Computed values

## Rb6RuF12 in R-3
DFT (r2SCAN) results
net magnetization: 0.10 T

## ordered Mg0.25Cd0.25Zn0.5O in I-42m
DFT (PBEsol) results
Debye characteristic temperature from elastic data: 355.1 K

## Y2Sc2BiSb in I4mm
r2SCAN+rVV10 results
net magnetization: 0.21 T
degree of spin polarisation at the Fermi energy: -2 %

## HgCd2 in I4/mmm, (100) surface
DFT (r2SCAN) results
WF: 4.02 eV

## V5W7 in C2/m
DFT (r2SCAN) results
E_f: -0.08 eV per atom

## C3H4CuN3S in P21/c
r2SCAN+rVV10 results
atomic volume: 9.8 Å^3/atom
experiment: volume = 10.38 Å³/atom (296 K, diffraction)

## ScMg3Ag in C2/m
DFT (r2SCAN) results
lightness in the CIE L*a*b* color space: 82
CIE 1976 a* coordinate: 0.00
color parameter b*: 1
C*: 1

## MgAgAu2 in I4/mmm
DFT (r2SCAN) results
ħω_max: 28 meV

## PrFe2Si2 in I4/mmm
DFT (r2SCAN) results
EFG tensor eigenvalue V_zz for Fe: -1.66 ×10²¹ V/m²
electric field gradient asymmetry η at the iron nucleus: 0.00
EFG tensor eigenvalue V_zz for Si: 2.37 ×10²¹ V/m²
electric field gradient asymmetry η at the silicon nucleus: 0.00

## Y3IrPt2In2Sn in Amm2
DFT (r2SCAN) results
mean net atomic charge of Y from Bader analysis: 1.74 e
mean net atomic charge of Ir from Bader analysis: -1.66 e
mean net atomic charge of Pt from Bader analysis: -1.90 e
mean net atomic charge of In from Bader analysis: 0.09 e
mean net atomic charge of Sn from Bader analysis: 0.05 e

## Cs2AgIrF6 in Fm-3m
DFT (r2SCAN) results
electron density-of-states effective mass: 1.7 mₑ
effective DOS N_c (T = 300 K): 5.5e+19 cm^-3
energy separation to the next conduction band: 1.34 eV
hole effective mass: 35 mₑ
density-of-states mass m_d* for holes: 50 mₑ
VB effective density of states at 300 K: 8.8e+21 cm^-3

## SbTe in Imm2, 121Sb Mössbauer spectrum
r2SCAN+rVV10 results
Sb Mössbauer isomer shift with respect to InSb: -4.07 mm/s
Mössbauer quadrupole coupling of antimony: 6.26 mm/s
EFG tensor eigenvalue V_zz for Sb: -14.3 ×10²¹ V/m²